Computed values

We ran r2SCAN+U on CaAg3Ni4O12 (space group Im-3) and found that its bulk modulus is 179 GPa.
We ran r2SCAN on Cu1 Mn1 S4 (space group P2_1/c) and found that its bulk modulus is 75 GPa.
We ran r2SCAN+U on Co1 O3 Sn1 (space group R3c) and found that its bulk modulus is 192 GPa.
We ran PBEsol on Al1 Ti3 Zn2 (space group P4/mmm) and found that its bulk modulus is 122 GPa.
We ran HSE06+D3 on Cu1 Mn1 O2 (space group C2/m) and found that its bulk modulus is 135 GPa. When Cu1 Mn1 O2 (C2/m) is measured, the bulk modulus is 116 GPa (monoclinic distorted delafossite, powder, synchrotron XRD in diamond anvil cell).
When Fe1 Na4 O4 (space group P-1) is calculated with r2SCAN+U, the bulk modulus is 58 GPa.
When A15 Nb3Sb is calculated with PBEsol, the bulk modulus is 187 GPa.
We ran r2SCAN on Pd8 W1 (space group I4/mmm) (keeping the WRu8 lattice) and found that its bulk modulus is 301 GPa.